Q: What does r2SCAN+SOC give for Zr3Al3C5 (P63/mmc)?
A: The calculated band gap is 0.00 eV.
As measured, it has a band gap of 0 eV (metallic, no gap).

Q: What does HSEsol give for KScZr2O6 (Amm2) (at 16 GPa)?
A: The calculated band gap is 5.25 eV.

Task: estimate the revTPSS result for Al₂InP₂As (I4̄m2).
Answer: calculated band gap 1.51 eV

Q: What does r2SCAN+rVV10 give for Pm₄N₂Se₃ (C2/m) (remark: 4f levels left out)?
A: The calculated band gap is 1.49 eV.

Task: estimate the DFT-HSE06 result for ordered LiTe₀.₅S₁.₅ (P2₁/c).
Answer: calculated band gap 1.89 eV
Experimentally, it has an optical gap of 1.95 eV (at an unstated temperature, from the optical absorption spectrum).

Q: What does DFT-PBE give for ordered Hf₀.₅Zr₀.₅O₂ (010) (Pmmn) (3.6 Å slab)?
A: The calculated band gap is 3.73 eV.

Q: What does DFT-r2SCAN give for Ta₂N (P3̄1m)?
A: The calculated band gap is 0.00 eV.
Experimentally, Ta2N (phase not stated) has a band gap of 0 eV (metallic, no gap).

Task: estimate the DD-r2SCANH with spin-orbit coupling result for dolomite-type BaTi(BO3)2 (R-3).
Answer: calculated band gap 5.44 eV

Q: What does DFT-HSE06 give for ZnLiSb (F4̄3m)?
A: The calculated band gap is 1.42 eV.

Task: estimate the DFT-HSE06 result for PbLaO₅N (Cm).
Answer: calculated band gap 3.31 eV

Task: estimate the DFT (LDA) result for BiNbBr8 (C2/m) (+1.5% biaxial strain in the (001) plane).
Answer: calculated band gap 0.34 eV

Task: estimate the DFT-r2SCAN result for Ag2AlBS4 (P2221).
Answer: calculated band gap 2.44 eV